| compound | space group | case | experiment | theory | remark | result |
|---|---|---|---|---|---|---|
| Rh2TaAl | P4/mmm | - | - | r²SCAN | - | bulk modulus K 237 GPa |
| cubic PbBr<sub>2</sub> (lead dibromide) | No. 225 | - | PbBr2 (Pnma): band gap = 4.1 eV (8 K, two-photon excitation spectroscopy) | rSCAN | - | theoretical E<sub>g</sub>^dir 3.346 eV |
| cubic BaLa<sub>2</sub>O<sub>4</sub> | No. 227 | at 600 K | - | r²SCAN | - | frequency at which the normalised accumulated lattice thermal conductivity for 100 nm crystallites reaches 50% 50 cm-1; frequency at which the normalised accumulated lattice thermal conductivity for 100 nm crystallites reaches 90% 129 cm-1 |
| orthorhombic La<sub>3</sub>BO<sub>3</sub>N<sub>2</sub> | No. 62 | beryllium-for-boron substitution, in the growth that favours it most | - | r2SCAN with HSE06 band edges | - | energy of formation for net charge 0 with the electron chemical potential at the VBM 1.92 eV; energy of formation for net charge -1 with the electron chemical potential at the VBM 2.60 eV |
| SrBaP2O7 | Pnma | - | - | r²SCAN | - | elastic tensor component C<sub>44</sub> 29.5 GPa; elastic tensor component C<sub>55</sub> 29.2 GPa; elastic tensor component C<sub>66</sub> 27.0 GPa |
| hexagonal Sc<sub>3</sub>NiCu<sub>2</sub>Zn<sub>3</sub> | No. 189 | - | - | r²SCAN | - | reflectance at 450 nm 51 %; reflectance at 550 nm 61 %; reflectance at 633 nm 54 %; reflectance at 650 nm 53 % |
| ZrTi2Se6 | P-3m1 | -3.6% uniaxial strain along [1-100], other dimensions held | - | rVV10 | - | lowest q = 0 optical phonon frequency ν<sub>opt</sub> (minus sign if imaginary) 25.11 cm-1 |
| rhombohedral Sc<sub>2</sub>CI<sub>2</sub> | No. 166 | started as C2/m | - | SevenNet-l3i5+D3(BJ) (machine-learned potential) | without LO-TO splitting | highest-frequency Γ mode without LO–TO splitting 466 cm-1 |